DFT results

* tetragonal elemental tantalum in P4₂/mnm, at T = 300 K: r²SCAN upper cut-off frequency enclosing 50% of the integrated spectral thermal conductivity κ(ω) 56 cm⁻¹, upper cut-off frequency enclosing 90% of the integrated spectral thermal conductivity κ(ω) 130 cm⁻¹
* Ra₂NdCu₂NbO₈ in P4/mmm: r²SCAN V/N 13.9 A^3/atom
* BaBiSe₃ in C2/m: r2SCAN shifted to the HSE06 gap+SOC computed onset energy in excess of the band gap Eg 0.06 eV, lowest photon energy with direct absorption coefficient α_dir ≥ 10 μm⁻¹ 1.25 eV, ideal PCE at 0.5 μm absorber thickness (direct transitions only) 30.8 %
* pyrite-type PdN2 in Pa-3: r²SCAN orbital-resolved DOS at EF for Pd 4d (eV⁻¹ per Pd atom) 0.059, orbital-resolved DOS at EF for N 2p (eV⁻¹ per N atom) 0.021
* Ca₂ZnSb₂ in Ibam: r2SCAN+rVV10 root mean square displacement (RMSD) of Ca along the crystallographic a axis at 298 K 0.120 Å, r.m.s. amplitude of vibration of calcium parallel to the b axis at 298 K 0.116 Å, root-mean-square displacement of calcium along the c axis at 298 K 0.117 Å, root mean square displacement (RMSD) of Zn along the crystallographic a axis at 298 K 0.109 Å, r.m.s. amplitude of vibration of zinc parallel to the b axis at 298 K 0.112 Å, root-mean-square displacement of zinc along the c axis at 298 K 0.116 Å
* La6FeGe2S14 in P3, (10-10) surface, ending in S over S, La, GeS, LaS, S, La, S, S and Fe, from the bulk band edges: HSE06 conduction band minimum below the vacuum level 3.45 eV
* BiZnO₃ in R3: r2SCAN shifted to the HSE06 gap computed onset energy in excess of the band gap Eg 0.78 eV, lowest photon energy with direct absorption coefficient α_dir ≥ 10 μm⁻¹ 2.25 eV, direct contribution to the absorption coefficient at 589 nm 0.00 per μm, ideal PCE at 0.5 μm absorber thickness (direct transitions only) 10.3 %
* Sr₂Cu(PO₄)₂ in C2/m: r²SCAN formation energy relative to the convex hull 0.0 meV atom⁻¹, cohesive energy per atom 5.53 eV atom⁻¹, mass density 3.85 g/cm³
* zinc monoselenide, zinc divacancy: HSE06 (remark: v_Zn–v_Zn(0) can rearrange into a lower defect; the host may rearrange around v_Zn–v_Zn(0); v_Zn–v_Zn can rearrange into a lower defect) metastable acceptor ionization energy (0/-) 1.21 eV, metastable (0/-) CTL below the CBM 1.20 eV
* SbBrF₈ in Pcca: r2SCAN+rVV10 zz component of the Sb electric-field-gradient tensor in its principal axis system -7.16 ×10²¹ V/m², Sb-site field-gradient asymmetry parameter 0.28, magnitude of the Sb quadrupole coupling constant 94.1 MHz, maximum antimony nuclear quadrupole resonance (NQR) frequency 27.8 MHz, zz component of the Br electric-field-gradient tensor in its principal axis system -164 ×10²¹ V/m², Br-site field-gradient asymmetry parameter 0.14
* LiNbO3 in R3m: r²SCAN V/N 12.4 A^3/atom [experimental value: LiNbO3 (R3c): volume = 10.62 Å³/atom (293 K, diffraction)]
* HfTi₂C₂ in R3̄m, N interstitial: r²SCAN (remark: with one C atom pushed out of its site) partial atomic volume of a single added N atom -1.4 Å^3
* VB₄O₇ in Cmcm, at T = 600 K: r2SCAN+U cubic anharmonic force as a percentage of the harmonic force at classical thermal displacements 14, four-phonon scattering as a percentage of all scattering of heat-carrying phonons 5, percentage of lattice thermal conductivity from wave-like tunnelling 10
* MgHfZr₂N₄ in P2/m: r²SCAN computed band gap 0.00 eV
* Y3Ta2N6 in I4/mmm: r²SCAN plasma frequency ωp 3.19 eV, √⟨v_F²⟩ 7.24 ×10⁵ m/s, figure of merit ρ0λ 35.4 ×10⁻¹⁶ Ω m², ωp,min 0.43 eV, plasma frequency along the direction where it is highest 3.89 eV, resistivity scaling figure of merit ρλ for the best axis 23.8 ×10⁻¹⁶ Ω m²
* Na₄H₂O₂BrCl in Pm, -3% uniaxial deformation along [010], cell otherwise fixed: HSE06+BSE lowest direct exciton binding energy 0.775 eV, energy of the first bright exciton 4.014 eV, n_BSE(589 nm) 1.772
* RbLiMnSe₂ in I4̄m2: r2SCAN+rVV10 formation energy relative to the convex hull 0.0 meV atom⁻¹, cohesive energy per atom 3.58 eV atom⁻¹, mass density 4.11 g/cm³
* CaF₂ (110)/PrOI (001): r2SCAN+rVV10 work of separation W_sep 0.213 J m-2, shortest interatomic distance across the interface 3.35 Å, interfacial dipole shift -0.0415 eV
* gadolinium ferroborate in P3₁21: r2SCAN+U ⟨μ_spin(Gd)⟩ including induced moments 7 μB
* Sr₃Ca₂Ge in P4₁32, wavelength: 633, thickness: 10: r2SCAN, for the best-conducting or the mean polarisation (remark: above a zero of ε1 at 4.11 eV that is too damped to count) ħω_p of the lowest plasmon (most conductive polarisation or polarisation average) 9.06 eV
* HfSnSe₄ in C2/m, at T = 300 K: r2SCAN+rVV10 median free path ℓ of the phonons that carry heat 46 nm, median group velocity of heat-carrying phonons 2.0 km/s, τ_median of heat-conducting phonons 23 ps
* Zr2IrCo3 in R-3m: PET-OMat-S (machine-learned potential) single-crystal elastic constant C44 86.78 GPa, ν (Hill average) 0.301, longitudinal sound speed in the polycrystalline material 5.261 km/s, polycrystalline transverse sound velocity 2.808 km/s, ΘD (elastic) 382.5 K
* CsAgBr2 in Cmcm, (021) surface, ending in Cs over Br, from the bulk band edges: r2SCAN+rVV10 conduction band minimum below the vacuum level 2.81 eV
* NaLiSbCl₆ in P3̄1c: r2SCAN+rVV10 formation energy relative to the convex hull 48 meV atom⁻¹, cohesive energy per atom 2.96 eV atom⁻¹, mass density 2.78 g/cm³, SOC-corrected formation energy -1.463 eV atom⁻¹